Simulation summary

Calculations on Br2Cl4InLiNa2 (#1) (+0.8% uniaxial strain along [100]) with PET-OMat-S (machine-learned potential) yield a strain energy Es of 0.141 meV/atom and a uniaxial stress (tension positive) of 0.204 GPa.
With DFT (r2SCAN), we obtain for Ga9ZnZr2 (#123) an electric field gradient (EFG) Vzz at zinc nuclei of 1.54 ×10²¹ V/m², a quadrupole asymmetry parameter for zinc of 0.00, a Zn quadrupolar coupling constant CQ (absolute value) of 4.56 MHz and a highest Zn NQR frequency of 1.37 MHz.
With DFT (r2SCAN), we obtain for InO6PdTa (#102) a square root of the per-axis mean-square displacement (MSD) of Pd at 0 K of 0.028 Å, a square root of the per-axis mean-square displacement (MSD) of In at 0 K of 0.032 Å, a square root of the per-axis mean-square displacement (MSD) of Ta at 0 K of 0.027 Å and a square root of the per-axis mean-square displacement (MSD) of O at 0 K of 0.054 Å.
Calculations on BaCe2CoS5 (#140) with DFT (r2SCAN) yield a number of electrons in occupied 5p states per Ba atom of 6.0, a normalized first moment of the occupied Ba 5p projected density of states about the VBM of -13.38 eV, a number of electrons in occupied 5d states per Ce atom of 1.8, a number of electrons in occupied 4f states per Ce atom of 1.2, a normalized first moment of the occupied Ce 4f projected density of states about the VBM of -0.33 eV and a number of electrons in occupied 3d states per Co atom of 7.4.
With r2SCAN+rVV10, we obtain for C6H6N2OS2 (#4) an incompressibility of 13 GPa.
Calculations on Cu2MgNd2 (#127) with DFT (r2SCAN) yield an average atomic basin volume of neodymium from Bader analysis of 23.1 Å^3, an average atomic basin volume of magnesium from Bader analysis of 15.8 Å^3 and an average atomic basin volume of copper from Bader analysis of 27.1 Å^3.
With DFT (r2SCAN), we obtain for CaO6Sc2Sr2 (#139) a mass per unit volume of 4.21 g/cm³ and an atomization energy per atom of 6.18 eV per atom.
With DFT (r2SCAN), we obtain for Ge4La2Rh3Sn (#115) an orbital-resolved DOS at EF for La 5d (eV⁻¹ per La atom) of 0.49, an orbital-resolved DOS at EF for La 4f (eV⁻¹ per La atom) of 0.068, an orbital-resolved DOS at EF for Rh 4d (eV⁻¹ per Rh atom) of 0.42, an orbital-resolved DOS at EF for Sn 5s (eV⁻¹ per Sn atom) of 0.076, an orbital-resolved DOS at EF for Sn 5p (eV⁻¹ per Sn atom) of 0.15 and an orbital-resolved DOS at EF for Ge 4s (eV⁻¹ per Ge atom) of 0.040.
With DFT (r2SCAN), we obtain for Ag3BaGa (#42) an imaginary part of the interband dielectric function at 0.5 eV of 65, an imaginary part of the interband dielectric function at 0.75 eV of 46, an imaginary part of the interband dielectric function at 1 eV of 41, an imaginary part of the interband dielectric function at 1.25 eV of 30, an imaginary part of the interband dielectric function at 1.5 eV of 26 and an imaginary part of the interband dielectric function at 2 eV of 15.
With r2SCAN shifted to the HSE06 gap + SOC, we obtain for AcBiRb2Se4 (#10) a refractive index approximately perpendicular to (001) at a wavelength of 589 nm of 2.82, an index of refraction at 7° to the a-axis for a wavelength of 589 nm of 3.16 and an index of refraction along b at a wavelength of 589 nm of 3.46.
With r2SCAN+D3(BJ)-ATM, we obtain for CaO4Sn3 (#190) a me* of 0.58 m_e.
Calculations on HgI6Na2Pt (#1) with r2SCAN+rVV10 yield an energy above the ground-state hull of 74 meV/atom, an atomization energy per atom of 2.45 eV per atom, a mass per unit volume of 5.54 g/cm³ and a formation energy with SOC of -0.648 eV per atom.
With DFT (r2SCAN), we obtain for CuIn8Sc2 (#123) a bare Drude plasma energy of 4.65 eV, a lowest principal unscreened plasma frequency of 3.87 eV, an energy of the lowest plasmon mode of 12.08 eV, a −ε1/ε2 at 633 nm of 0.46, a total solar absorptance of an opaque surface of 30 % and a luminous transmittance of a 10 nm thick film of 16 %.
Calculations on Ti5AuAl2 (I4/mmm) with DFT (r2SCAN) yield a formation energy of -0.35 eV per atom.
With DFT (r2SCAN), we obtain for MgNp3O12Tl2 (#12) an electron effective mass along b of 23 m_e.
With DFT (r2SCAN), we obtain for Ba3SrSi2 (Pmc21) (at 300 K) a frequency at 50% cumulative lattice thermal conductivity of 27 1/cm and a frequency at 90% cumulative lattice thermal conductivity of 80 1/cm.
With HISS+SOC, we obtain for Al2Ga2GeSb2Te (#5) a calculated VBM–CBM gap of 1.35 eV.
Calculations on GaNZr3 (#63) with r2SCAN+rVV10 yield a mass per unit volume of 6.97 g/cm³, a decomposition energy ΔEd (compound minus competing phases) of -61 meV/atom, an atomization energy per atom of 6.38 eV per atom and an electronic DOS g(EF) of 0.52 per eV per atom.
With DFT (r2SCAN), we obtain for BiZrTaO6 (P-31c) a formation energy of -2.79 eV per atom.
Calculations on a silicon-site vacancy in N8Si6Sr (#44) (site 4d at 0 0.37 0.49) with r2SCAN with HSE06 band edges yield a (+/0) donor level above the valence band of 0.75 eV, a (+/0) donor level below the conduction band of 3.71 eV, a (0/−) acceptor level above the valence band of 1.26 eV, a (0/−) acceptor level below the conduction band of 3.20 eV, a (−/2−) double acceptor level above the valence band of 1.80 eV and a (−/2−) double acceptor level below the conduction band of 2.66 eV.
With r2SCAN+rVV10 with HSE06 band edges, we obtain for S vacancy in In2SeS2 (P-3m1) (in the growth that favours it most) (remark: further charges may be stable; By its imaginary polar vibration the perfect crystal would distort at 0 K, and these numbers are for the undistorted form) an E_form at the VBM (q = +2) of -2.02 eV, an E_form at the VBM (q = +1) of -0.97 eV and an E_form at the VBM (q = 0) of 0.08 eV.
Calculations on a (01-12)-oriented surface of 3R-silver nickelate (outermost layer O, subsurface AgNi) with DFT (r2SCAN) yield a magnetization integrated within the sphere around each topmost Ni atom of 0.85 μB.
When unstrained BaNiO3 (P63mc) is measured, the volume is 13.20 Å³/atom (diffraction). With PET-MAD-S 1.6 (machine-learned potential), we obtain for barium nickelate (#186) (+1.5% biaxial strain in the (0001) plane) (remark: doubtful) an atomic volume of 13.6 Å3/atom.
Calculations on Cl6Sn2Tl (#12) with r2SCAN+rVV10 yield an imaginary part of the interband dielectric function at 3 eV of 0.44 and an imaginary part of the interband dielectric function at 5 eV of 2.1.
Calculations on Sr16Al24PO48Se3 (F-43m) with DFT (r2SCAN) (remark: the magnetic order is undecided) yield a magnetic moment per atom of 0.01 Bohr magnetons per atom.
With r2SCAN+U, we obtain for Ga2NiO6Te (#15) an incompressibility of 117 GPa.
Calculations on Cl6Pb2Sn (#166) (on the lattice of Pb2SnBr6) with rVV10 (remark: doubtful: a control may not isolate what it is meant to, or may not be quite as described) yield a softest optical mode frequency at q = 0 (negative if unstable) of 12.60 1/cm.
Calculations on BiFr2SbSr2 (#99) with r2SCAN+rVV10 yield an energy above the ground-state hull of 1 meV/atom, a mass per unit volume of 5.38 g/cm³ and a formation energy with SOC of -0.923 eV per atom.
Calculations on lithium fluorosulfonate (#12) with r2SCAN+rVV10 yield a C11 of 43.0 GPa, a C12 of 14.4 GPa, a C13 of 8.7 GPa, a C22 of 53.4 GPa, a C23 of 5.7 GPa and a C33 of 28.4 GPa.
Calculations on Ra2CmMoO6 (#139) with r2SCAN+U yield a mh* (ab plane) of 1.2 m_e.
Calculations on CuGe2Nd (#63) with DFT (r2SCAN) yield a CIELAB lightness L* of 80, a CIELAB a* (+ red, − green) of 0.00, a b* coordinate in CIELAB colour space of 5 and a chroma C* of 5.
With PET-OMAD-S (machine-learned potential), we obtain for Sr2PdAgN (P4/mmm) an elastic modulus C44 of 21.90 GPa, a ν_VRH of 0.280, a longitudinal sound velocity vl (polycrystalline) of 4.164 km s⁻¹, a S-wave velocity of the polycrystalline material of 2.301 km s⁻¹ and a Debye temperature ΘD from the average sound velocity of 273.4 K.